In experiments on unstrained NbPt3 (P21/m), the volume is 15.35 Å³/atom (diffraction).
Task: estimate the r2SCAN meta-GGA result for NbPt3 (Pm-3m, #221) (uniaxial strain ε = +0.75% along [001]).
Answer: volume per atom 15.7 Å3/atom

Task: estimate the r2SCAN meta-GGA result for Ca3LaRh8 (R3m).
Answer: 450 nm reflectance 54 %, 550 nm reflectance 65 %, 633 nm reflectance 73 % and 650 nm reflectance 73 %

Q: What does r2SCAN meta-GGA give for AgO7P2Sc (C2, #5)?
A: The ε_inf is 3.24, the lattice contribution to the permittivity ε_latt is 7.03, the real part of the refractive index is 1.80, the refractive index anisotropy (Δn) is 0.027, the optical reflectivity at photon energies below Eg is 0.082 and the optical polarizability is 13.6 Å³ per formula unit.

Task: estimate the r2SCAN+rVV10 result for monoclinic lanthanum oxyorthosilicate (010) deposited on orthorhombic germanium monosulfide (100).
Answer: work of separation (WoS) 0.59 J m-2, minimum interfacial distance 1.93 Å and interface dipole potential step ΔV -0.66 eV

Task: estimate the r2SCAN meta-GGA result for Ag5Al7 (Amm2, #38).
Answer: stiffness coefficient c11 140 GPa, stiffness coefficient c12 88.2 GPa, stiffness coefficient c13 70.2 GPa, stiffness coefficient c22 107 GPa, stiffness coefficient c23 90.0 GPa and stiffness coefficient c33 156 GPa

Q: What does r2SCAN meta-GGA give for GaIr4Sc3 (Pmmm, #47)?
A: The bulk resistivity times mean free path along the axis where the product is largest is 128 ×10⁻¹⁶ Ω m².

Q: What does r2SCAN meta-GGA give for PtRh5W2 (Amm2, #38)?
A: The shear modulus μ is 134 GPa, the Young's modulus is 352 GPa, the Poisson ratio (ν) is 0.31, the density is 15.7 g/cm^3, the bulk modulus B is 310 GPa and the universal anisotropic index is 0.06.

Task: estimate the HSE06 hybrid DFT result for AgTeTl(001) (Pnma, #62) (Tl termination above Te, from the bulk band edges).
Answer: conduction band minimum below the vacuum level 3.25 eV

Task: estimate the r2SCAN meta-GGA result for Cu4MnPt5 (Pmma, #51).
Answer: N_3d(EF) of Mn in states/(eV·Mn atom) 0.20, N_5d(EF) of Pt in states/(eV·Pt atom) 0.59 and N_3d(EF) of Cu in states/(eV·Cu atom) 0.25

Task: estimate the r2SCAN meta-GGA result for HfSi2Ta2 (P4/mbm, #127).
Answer: shear modulus μ 133 GPa, Young's modulus 327 GPa, Poisson ratio (ν) 0.23, density 12.2 g/cm^3, bulk modulus B 200 GPa and universal anisotropic index 0.08

Task: estimate the r2SCAN+rVV10 result for YAgBi2S5 (Cmc21).
Answer: high-frequency edge of the phonon DOS 334 cm^-1 and zone-center wavenumber νLO of the highest longitudinal mode 334 cm^-1

Task: estimate the r2SCAN meta-GGA result for BiF7Rb2 (C2/c, #15).
Answer: enthalpy of formation -2.53 eV per atom

Q: What does r2SCAN+rVV10 give for AgBa2CuN (P2_1/m, #11)?
A: The ε′(633 nm) is 5.4 and the optical dielectric constant (imaginary part, 633 nm) is 13.

Task: estimate the DFT-LDA result for O4ScY (Cm, #8) (biaxially strained by -1% in the (010) plane).
Answer: energy difference ΔE with respect to the unstrained lattice 1.514 meV per atom and mean in-plane stress σ∥ (positive = tensile) -2.157 GPa

Q: What does r2SCAN meta-GGA give for Ag2In3Mg3Rh (P-62m, #189)?
A: The zz component of the Ag electric-field-gradient tensor in its principal axis system is 5.66 ×10²¹ V/m², the ηQ(Ag) is 0.00, the zz component of the In electric-field-gradient tensor in its principal axis system is -8.13 ×10²¹ V/m², the ηQ(In) is 0.23, the unsigned quadrupole coupling constant (QCC) of In is 152 MHz and the highest In NQR frequency is 25.2 MHz.

Task: estimate the r2SCANh result for AgAlS4Sn (I-4, #82).
Answer: enthalpy of formation -0.73 eV per atom

Q: What does r2SCAN meta-GGA give for Cu6NaSe4 (R-3m, #166)?
A: The lightness (L*) is 62, the colour parameter a* is -3, the CIELAB b* is 13 and the C* (CIELAB color) is 14.

Task: estimate the r2SCAN meta-GGA result for MgPt9Zn2 (P4/mmm, #123).
Answer: bulk resistivity times mean free path along the axis where the product is largest 8.61 ×10⁻¹⁶ Ω m²

Task: estimate the r2SCAN+SOC result for holes in tetragonal BaO3Ti.
Answer: thermopower S with 1e+18 carriers/cm³ at 900 K 763 μV K⁻¹, thermopower S with 1e+19 carriers/cm³ at 900 K 565 μV K⁻¹, thermopower S with 1e+20 carriers/cm³ at 900 K 368 μV K⁻¹ and thermopower S with 1e+21 carriers/cm³ at 900 K 178 μV K⁻¹

Q: What does SCAN give for Bi2CuK5 (R-3m, #166) (remark: doubtful: it includes the strain energy of another functional's geometry)?
A: The enthalpy of formation is -0.38 eV per atom.

Task: estimate the r2SCAN+rVV10 result for CdIn2Sb4Sn (Pmn2_1, #31).
Answer: volume per atom 34.5 Å3/atom

Task: estimate the r2SCAN shifted to the HSE06 gap result for IInO6Pb (P312, #149).
Answer: static index of refraction (electronic only) 2.02, ε_inf 4.07, refractive index at 589 nm 2.09, optical birefringence (λ → ∞) 0.006, birefringence at 589 nm 0.003 and Abbe number Vd 18

Q: What does r2SCAN+rVV10 give for Rb3Se2Te2V (Fmm2, #42)?
A: The E_hull is 58 meV per atom, the cohesive energy Ec is 3.29 eV per atom, the density is 3.97 g/cm^3 and the ΔHf (incl. SOC) is -1.059 eV per atom.

Task: estimate the SevenNet-0 (machine-learned potential) result for CuGe3Sr (I4mm, #107).
Answer: enthalpy of formation -0.35 eV per atom

Task: estimate the r2SCAN meta-GGA result for AcBaMnS4 (Cmcm, #63).
Answer: N_5d(EF) of Ba in states/(eV·Ba atom) 0.023, N_3d(EF) of Mn in states/(eV·Mn atom) 0.27, N_6d(EF) of Ac in states/(eV·Ac atom) 0.018, N_5f(EF) of Ac in states/(eV·Ac atom) 0.009 and N_3p(EF) of S in states/(eV·S atom) 0.14

Task: estimate the r2SCAN+rVV10 result for the (20-21) surface of NaCu2Te2 (P-3m1).
Answer: surface energy σ 0.40 J m-2

Task: estimate the r2SCAN meta-GGA result for Am2O2Br (C2/m).
Answer: 6d orbital population per Am atom (occupied states) 1.1, occupied Am 6d band centre relative to EF -4.95 eV, 5f orbital population per Am atom (occupied states) 6.5, occupied Am 5f band centre relative to EF -0.65 eV, 2p orbital population per O atom (occupied states) 4.7 and occupied O 2p band centre relative to EF -4.66 eV

Task: estimate the r2SCAN meta-GGA result for Al2Ni9W (P4/mmm, #123).
Answer: bare plasma frequency ωpl 2.29 eV, rms electron group velocity at EF 3.30 ×10⁵ m/s, resistivity–mean free path product (ρλ) 35.4 ×10⁻¹⁶ Ω m², lowest plasma frequency ωp 1.57 eV, largest principal value of ωp 2.57 eV and resistivity scaling figure of merit ρλ for the best axis 28.3 ×10⁻¹⁶ Ω m²

Task: estimate the r2SCAN meta-GGA result for Ni5Ta (P-62m, #189) (uniaxial strain ε = -4.5% along [0001]).
Answer: softest optical mode frequency at q = 0 (negative if unstable) 151.8 cm^-1

Q: What does r2SCAN meta-GGA give for Pt3SiSr4 (Pmm2, #25)?
A: The absorptive part of the interband relative permittivity at 0.5 eV is 22, the absorptive part of the interband relative permittivity at 0.75 eV is 21, the absorptive part of the interband relative permittivity at 1 eV is 14, the absorptive part of the interband relative permittivity at 1.25 eV is 14, the absorptive part of the interband relative permittivity at 1.5 eV is 13 and the absorptive part of the interband relative permittivity at 2 eV is 11.

Q: What does r2SCAN meta-GGA give for Ba3Y2F12 (P4/mbm)?
A: The volume per atom is 15.7 Å3/atom.

Q: What does r2SCAN+SOC give for C18H10F4 (P-1, #2)?
A: The spin-splitting energy ΔE (VB) is 0.00 meV, the k-linear spin-splitting coefficient of the valence band is 0.00 eV Å, the spin splitting ΔCB is 0.00 meV and the spin-splitting coefficient α for conduction electrons is 0.00 eV Å.